Simulation summary

| Compound | Space group | System | Functional | Remark | Average volume per atom [Å³ per atom] | measured |
|---|---|---|---|---|---|---|
| Al4SeS5 | P1 | - | r2SCAN+rVV10 | - | 22.1 | - |
| Mg6Al7 | R-3m | - | DFT (r2SCAN) | - | 19.0 | - |
| CrNi2Rh | P4/mmm | - | DFT (r2SCAN) | doubtful | 12.0 | - |
| TlDyTe4 | P4/nbm | - | DFT (r2SCAN) | - | 33.7 | - |
| LuBiCl6 | C2 | - | r2SCAN+rVV10 | - | 29.6 | - |
| C6HCl6N | Pbcm | - | r2SCAN+rVV10 | - | 17.3 | volume = 18.48 Å³/atom (293 K, diffraction) |
| alunite (KAl3(SO4)2(OH)6) | - | - | r2SCAN+D4 | - | 9.2 | volume = 9.42 Å³/atom (diffraction) |
| U2N2Te | I4/mmm | - | DFT (r2SCAN) | - | 19.5 | volume = 19.73 Å³/atom (diffraction) |
| Zr2Zn3Al3 | Pmmm | -0.75% (100) biaxial strain | GAM | - | 16.6 | - |
| PdAgSn | P4mm | pressurized to 4 GPa | PET-MAD-S 1.6 (machine-learned potential) | - | 17.6 | - |
| Pt3Se4Te2 | P3m1 | - | rVV10 | - | 23.2 | - |
| SrB2PtO6 | R-3 | at 4 GPa | DFT (r2SCAN) | - | 11.2 | - |